r2SCAN run on TaCo₃B₂ in P6₃/mmc finished: atomic volume = 10 Å³/atom
r2SCAN run on CrFe₅Ir₆ in Immm finished: atomic volume = 13 Å³/atom
HSE06 run on HgZnS₂ in Cm finished: atomic volume = 23 Å³/atom
r2SCAN+rVV10 run on Ba₅Bi₃O₁₁ in Amm2 finished: atomic volume = 18 Å³/atom
WC run on MgTi₂Zn in P4mm finished: atomic volume = 17 Å³/atom
r2SCAN run on dolomite-type BaSn(BO₃)₂ finished: atomic volume = 13 Å³/atom
r2SCAN run on V6NiIr5 in P2/m finished: atomic volume = 13 Å³/atom
r2SCAN+rVV10 run on La2CuTe4 in P21/m finished: atomic volume = 30 Å³/atom
r2SCAN run on RbRaAs in P6₃/mmc finished: atomic volume = 37 Å³/atom
HSE06 run on CaScCu₂Ga₂ in P3̄m1 finished: atomic volume = 19 Å³/atom
r2SCAN run on Sc₃Hf₄N₈ in C2/m finished: atomic volume = 12 Å³/atom
PET-MAD-S 1.6 (machine-learned potential) run on Ti₃ZnN₂ in P6₃/mmc finished: atomic volume = 12 Å³/atom
r2SCAN+rVV10 run on Sm₃CuSiS₇ in P6₃ finished: atomic volume = 21 Å³/atom
PBEsol run on NaHg in Pm3̄m finished: atomic volume = 24 Å³/atom; vs experimental value: NaHg (Cmcm): volume 25.26 Å³/atom (diffraction)
BEEF-vdW run on Sr₂Li₂HfSe₅ in C2/m finished: atomic volume = 25 Å³/atom
r2SCAN+rVV10 run on Mn₂NbS₆ in C2/m finished: atomic volume = 19 Å³/atom
r2SCAN run on sodium pentafluorotellurate(IV) (NaTeF₅) in Pnma finished: atomic volume = 15 Å³/atom; vs experimental value: volume 15.44 Å³/atom (diffraction)
r2SCAN+rVV10 run on La6P2N in P21/c finished: atomic volume = 27 Å³/atom
r2SCAN run on SrMnOS in Cmc2₁ finished: atomic volume = 20 Å³/atom
r2SCAN+rVV10 run on ScAlSe₃ in Pnma finished: atomic volume = 26 Å³/atom
MACE-MPA-0 (machine-learned potential) run on Ti₂V₂Si₂C in Cm finished: atomic volume = 13 Å³/atom
r2SCAN run on BaMg₉Ag₃ in C2/m finished: atomic volume = 23 Å³/atom
r2SCAN run on KDyMo₂O₈ in Pbcn finished: atomic volume = 15 Å³/atom; vs experimental value: volume 15.23 Å³/atom (100 K, diffraction)
PBEsol run on Ga₂AlN₂P in P3m1, at 10 GPa finished: atomic volume = 13 Å³/atom
r2SCAN run on LaMgGa₄ in P6/mmm finished: atomic volume = 20 Å³/atom
PET-OMAD-S (machine-learned potential) run on GeSi₂ in C2/m finished: atomic volume = 21 Å³/atom
MACE-MPA-0 (machine-learned potential) run on BaCuAs in I4₁md finished: atomic volume = 26 Å³/atom
rVV10 run on Zr₂MoWSe₈ in Pm, 1 + 1 superlattice finished: atomic volume = 23 Å³/atom
r2SCAN run on Ca3AuSi3 in C2/m finished: atomic volume = 23 Å³/atom
r2SCAN+rVV10 run on SrHgSn in P3m1 finished: atomic volume = 30 Å³/atom
r2SCAN run on TaNb₅Ir₂ in P4̄m2 finished: atomic volume = 17 Å³/atom
r2SCAN+rVV10 run on BaCuSi in P4/nmm finished: atomic volume = 28 Å³/atom